DFT results

Experimentally, unstrained GaN (P63mc) has a band gap of 3.4 eV (bulk). Calculations on wurtzite GaN (space group P63mc) (-2.4% uniaxial strain along [1-100]) with B3LYP yield a calculated band gap of 3.52 eV.
With r²SCAN+rVV10, we obtain for C₁₀H₉F₂N₃O (space group P1̄) a calculated band gap of 3.78 eV.
Calculations on Ti₃Ni₃GeSi₂ (space group P6̄2m) with DFT-HSE06 yield a calculated band gap of 0.00 eV.
Calculations on the (010) surface of KTlCdSnTe4 (space group I222) (4.2 Å film) with HISS yield a calculated band gap of 1.82 eV.
Calculations on RbSnBr₂F (space group P2₁/m) with DFT-HSE06 yield a calculated band gap of 3.61 eV.
Calculations on YCo₂P₂ (space group I4/mmm) (-1.6% biaxial strain parallel to (100)) with DFT-HSE06 yield a calculated band gap of 0.00 eV.
In the lab, Zn3P2S8 (P-4n2) shows a band gap of 3.12 eV (optical). Calculations on Zn₃P₂S₈ (space group P4̄n2) (structure relaxed at the r²SCAN level) with LC-ωPBE yield a calculated band gap of 8.65 eV.
Calculations on titanium(II) oxide (space group P6̄2m) with DFT-HSE06 yield a calculated band gap of 0.00 eV.